Computed values

Within DFT-HSE06, NiGe (nickel germanide) (space group P2_13, cubic) (remark: doubtful: the average over energy may be far from the value at the Fermi level itself, and can even change the other way) is found to have a D(E) averaged from about 0.2 eV below to about 0.2 eV above EF of 0.226 states/eV per atom.
Ni2Hf2GeTe5 (space group R-3m, rhombohedral) was studied in r2SCAN+rVV10 (remark: the magnetic order is undecided), where its net magnetization equals 0.0 μ_B/atom.
Within DFT-r2SCAN, the Ba3NF3(10-1) surface (space group P2_1/m, monoclinic) (terminated by F over F and Ba, from the bulk band edges) is found to have a CBM depth below vacuum of 1.1 eV.
Y7Co3 intermetallic (space group P2_1, monoclinic) was studied in DFT-r2SCAN, where its ⟨V_Bader⟩(Y) equals 22.1 Å^3 and its ⟨V_Bader⟩(Co) equals 32.8 Å^3.
Within DFT-r2SCAN, Hf5Sb (space group C2/m) is found to have a CIELAB lightness of 77, an a* (CIELAB colour) of 3, a b* of 2 and a CIE 1976 a,b chroma of 3.
Within DFT-r2SCAN, a (10-11) slab of GaSb (gallium antimonide) (space group R-3m, rhombohedral) (film 11.1 angstroms in thickness) is found to have a surface energy γ of 1.0 J m⁻².
Within HSE06 + spin-orbit coupling, CdP4 (cadmium tetraphosphide) (space group P2_1/c, monoclinic) is found to have an intrinsic conductivity per unit relaxation time (σ/τ) at T = 600 K of 0.00022 ×10¹⁸ per Ω m s and an intrinsic conductivity per unit relaxation time (σ/τ) at T = 900 K of 0.012 ×10¹⁸ per Ω m s.
Within r2SCAN+U, rhombohedral bismuth ferrite (T = 300 K) is found to have a 50% thermal conductivity accumulation frequency of 43 cm⁻¹ and a 90% thermal conductivity accumulation frequency of 175 cm⁻¹.
SrSnZnSb2 (strontium tin zinc antimonide) (space group Cmc2_1, orthorhombic) (constrained to the BaSnZnSb2 lattice) was studied in PET-MAD-S 1.6 (machine-learned potential), where its lowest Γ-point phonon frequency excluding acoustic modes (imaginary reported as negative) equals 37.30 cm⁻¹.
Zn7O2(AsO6)(AsO4) (space group Imma, orthorhombic) was studied in r2SCAN shifted to the HSE06 gap, where its index of refraction along a at a wavelength of 589 nm equals 1.95, its refractive index along the b axis at 589 nm equals 1.96 and its index of refraction along c at a wavelength of 589 nm equals 1.95.
Within DFT-r2SCAN, CaRuAl11 intermetallic (space group C2/m, monoclinic) is found to have an ε1 at 633 nm of -14 and an imaginary part of the dielectric function at 633 nm of 32.
low-temperature 2H-barium manganite was studied in r2SCAN+U, where its maximum local spin magnetic moment μ_spin within a sphere equals 2.54 μB, its average spin splitting within 1 eV below the valence band maximum equals 0.004 eV, its mean spin splitting ⟨ΔEs⟩ of the empty bands (lowest 1 eV) equals 0.004 eV and its min E(other magnetic orders) − min E(altermagnetic orders) equals 0.1 meV per magnetic atom. As measured, it has an ordered moment of 1.31 μB (for Mn, at 1.7 K, by neutron diffraction, on a powder).
K4RaH6 (potassium radium hydride) (space group Cmcm, orthorhombic) was studied in DFT-r2SCAN, where its energy above hull (E_hull) equals 36 meV atom⁻¹, its cohesive energy of the solid equals 2.04 eV per atom, its density equals 2.57 g/cm³ and its DFT+SOC formation energy equals -0.323 eV per atom.
Within DFT-r2SCAN, LaPt2Al intermetallic (space group P6_3/mmc, hexagonal) is found to have a 5d orbital population per La atom (occupied states) of 2.0, a centre of gravity of the occupied La 5d states with respect to the Fermi energy of -2.92 eV, a 4f orbital population per La atom (occupied states) of 0.2, a centre of gravity of the occupied La 4f states with respect to the Fermi energy of -2.38 eV, a 5d orbital population per Pt atom (occupied states) of 9.0 and a centre of gravity of the occupied Pt 5d states with respect to the Fermi energy of -3.59 eV.
Within r2SCAN+rVV10, EuSnP (europium tin phosphide) (space group P4/nmm, tetragonal) is found to have a net magnetization of 2.2 μ_B/atom.
C6H3F3 (space group C2/c, monoclinic) (under 4.5 GPa) was studied in r2SCAN+D3(BJ), where its maximum distance from H to its first-shell neighbors equals 1.075 angstrom and its relative volume change equals -18.80 %.
Within DFT-r2SCAN, Na6PbO5 (space group I4mm) is found to have a principal EFG component Vzz at the Pb site of 8.06 ×10²¹ V/m² and a η of the EFG at Pb of 0.00.
Within WC, Fe2CuAl3 intermetallic (space group P4/mmm, tetragonal) (uniaxial strain ∥ [110]: -0.75%) is found to have a net magnetization of 0.0 μ_B/atom.
ScTaSi2O8 (space group I-4m2) was studied in DFT-r2SCAN, where its static εr equals 13.
Y2Pt6Ge (yttrium platinum germanide) (space group P-3m1, trigonal) was studied in DFT-r2SCAN, where its reflection dip wavelength λ_dip equals 520 nm and its reflectance at the dip equals 50 %.
Within r2SCAN+rVV10, C13H13NO2S (space group P2_1, monoclinic) is found to have an energy above hull (E_hull) of 223 meV atom⁻¹, a cohesive energy of the solid of 4.92 eV per atom and a density of 1.45 g/cm³.
Within DFT-r2SCAN, Ag2ZnAl intermetallic (space group P2/m, monoclinic) is found to have a Drude plasma energy ħΩ_p of 7.89 eV, a vF,rms of 12.1 ×10⁵ m/s, a product of resistivity and mean free path of 10.1 ×10⁻¹⁶ Ω m², a minimum plasma frequency of 7.69 eV, an ωp,max of 8.13 eV and a figure of merit ρλ along the optimal transport axis of 9.69 ×10⁻¹⁶ Ω m².
ScHfZr intermetallic (space group Cmcm, orthorhombic) (partner: GaN(10-10), face: (0 1 0)) was studied in r2SCAN+rVV10, where its W_adh with GaN(10−10) (DFT, r²SCAN+rVV10) equals 3.84 J m⁻², its Wad/W_coh with GaN(10−10) (r²SCAN+rVV10) equals 1.05 and its excess energy per unit area of the interface with GaN(10−10) (r²SCAN with rVV10 nonlocal correlation) equals 0.08 J m⁻².
Within MS0, AgRhSe2 (space group R-3m) is found to have an onset energy of strong light absorption (abs. coeff. 10/μm) of 0.893 eV, an optical reflectivity at a wavelength of 589 nm of 50.73 %, a refractive index at 589 nm of 3.554, a k at 589 nm of 2.849, a refractive index at 193 nm of 1.627 and a k at 193 nm of 1.655.